Simulation summary

crystal & space group & system & method & result & experiment \\
\hline
RhPtAl2 & P4/mmm, tetragonal & - & PBEsol & cell parameter a 3.094 Å; unit cell dimension c 5.744 Å; calculated density 10.63 g/cm³; average nearest-neighbor distance ⟨dNN⟩ 2.607 Å & - \\
Tl3PS4 & I-43m & - & r2SCAN+rVV10 & magnetic moment 0.00 μB per atom & - \\
Cs2CaLuI6 & P-6m2, hexagonal & - & r2SCAN & calculated density 4.59 g/cm³; E_compound − E_competing phases 54 meV per atom; cohesive energy of the solid 3.19 eV/atom & - \\
MgPtSb & F-43m & on the lattice of MgAgSb & PBEsol & density of states within about 0.2 eV of the Fermi energy 0.429 states/eV per atom; Fermi-surface average of vF 7.572 10⁵ m/s & - \\
NaTl4 & Immm, orthorhombic & - & r2SCAN & frequency of the highest optical mode at q = 0 neglecting LO–TO splitting 100 cm⁻¹; lowest optical phonon frequency -11 cm⁻¹ & - \\
NaPd2O4 & Pm, monoclinic & - & r2SCAN & cell volume per atom 13.2 Å^3/atom & - \\
Hf2Cd & I4/mmm, tetragonal & using the Hf2Cu cell parameters & PBEsol & density of states within about 0.2 eV of the Fermi energy 0.742 states/eV per atom; Fermi-surface average of vF 4.125 10⁵ m/s & - \\
rock-salt SrSe & - & - & PBE & cell volume per atom 31.3 Å^3/atom & volume 30.23 Å³/atom (diffraction) \\